N-type carriers in trigonal ZnGeSe2 (P3m1) was studied in HSE06+SOC, where its S at carrier concentration 1e+18 cm⁻³ and T = 900 K equals -643 μV K⁻¹, its S at carrier concentration 1e+19 cm⁻³ and T = 900 K equals -447 μV K⁻¹, its S at carrier concentration 1e+20 cm⁻³ and T = 900 K equals -265 μV K⁻¹ and its S at carrier concentration 1e+21 cm⁻³ and T = 900 K equals -125 μV K⁻¹.

La4Cu2Au5 (P2/m) was studied in r2SCAN, where its G equals 15.9 GPa, its modulus of elasticity in tension equals 44.4 GPa, its ν equals 0.40, its volumetric mass density equals 10.4 g cm⁻³, its B equals 74.6 GPa and its universal anisotropic index equals 0.79.

Within r2SCAN, tetragonal Zn7AuCa2 (P-4m2) is found to have a ħω_p (intraband, unscreened) of 6.25 eV, a smallest principal Drude plasma energy ħω_p of 5.00 eV, a lowest plasmon energy of 10.70 eV, a −ε1/ε2 at 633 nm of 1.9, a solar absorptance of an opaque sample of 20 % and a luminous transmittance of a 10 nm thick film of 37 %.

Within r2SCAN, BiO2 (C2/c) is found to have an average volume per atom of 14.3 Å³/atom. When it is measured, the volume is 13.98 Å³/atom (diffraction).

rhombohedral Ca3(AsO4)2 (tricalcium arsenate) (R-3m) was studied in r2SCAN, where its bulk modulus (K) equals 104 GPa.

Within r2SCAN, CuBS2 (I-42d) is found to have a ratio of bulk to shear moduli (K/G) of 1.77, a speed of sound (longitudinal) of 7.26 km s⁻¹, a transverse wave speed cT of 4.12 km s⁻¹, an average sound velocity of 4.58 km s⁻¹, a ΘD of 565 K and a minimum lattice thermal conductivity κ_min of 1.5 W/(m K).

Within r2SCAN, amorphous Si91Ti9 oxynitride with 37% N (remark: a learned potential made the glass) is found to have a per-atom formation energy of -2.129 eV per atom.

monoclinic Pt5Pd5Mo2 (C2/m) was studied in r2SCAN, where its Bader partial charge averaged over Mo sites equals 1.23 e, its Bader partial charge averaged over Pd sites equals -0.08 e and its Bader partial charge averaged over Pt sites equals -0.41 e.

monoclinic Nb2Ta2Ti (C2/m) was studied in r2SCAN, where its calculated SOC-corrected band gap equals 0.00 eV.

The point defect O_Sb in tetragonal Al2SbAs (I-42d) was studied in r²SCAN+rVV10 with HSE06 band edges (remark: further charges may be stable), where its zero-phonon line (ZPL) for electron capture at q = 0 equals 0.93 eV, its lattice relaxation energy for electron capture by the 0 charge state equals 0.71 eV, its mean energy of the phonons coupled to electron capture by a center of charge 0 equals 18 meV, its lower-bound estimate of the Huang–Rhys parameter S for electron trapping in charge state 0 equals 39.5 and its classical ΔEb for nonradiative electron capture at charge 0 equals 0.02 eV.

Within r2SCAN, orthorhombic Nb2O14S3 (Pna21) is found to have a n(Nb 4d) per atom summed over filled states of 2.6, a centre of gravity of the occupied Nb 4d states with respect to the top of the valence band of -3.53 eV, a n(S 3p) per atom summed over filled states of 1.2, a centre of gravity of the occupied S 3p states with respect to the top of the valence band of -6.33 eV, a n(O 2p) per atom summed over filled states of 4.8 and a centre of gravity of the occupied O 2p states with respect to the top of the valence band of -2.84 eV.

LuZnSn2 (P4/nmm) was studied in r2SCAN, where its elastic stiffness constant C11 equals 115 GPa, its elastic stiffness constant C12 equals 60.5 GPa, its elastic stiffness constant C13 equals 46.9 GPa, its elastic stiffness constant C33 equals 96.6 GPa, its elastic stiffness constant C44 equals 25.5 GPa and its elastic stiffness constant C66 equals 52.4 GPa.

monoclinic Pu2LaRb3Se6 (C2/m) was studied in HSE06, where its calculated minimum vertical gap between the valence and conduction bands equals 2.29 eV.

rhombohedral MoTiC2 (R3m) was studied in HSE06, where its calculated bandgap equals 0.00 eV.

Within r2SCAN, La2Ir3Si5 (Ibam) is found to have an average interband contribution to Im(ε) in the 800–2500 nm range of 31.

Within r²SCAN with HSE06 band edges, an ErSb/Cd2SeTe (110) stack (remark: this method failed a lab check: a barrier's change between two contacts on one III–V crystal; this method failed a lab check: a barrier's change between two nitrides or other such compounds on Si or Ge; 4f levels left out) is found to have an n-type SBH of -0.310 eV and a p-type SBH of 1.41 eV.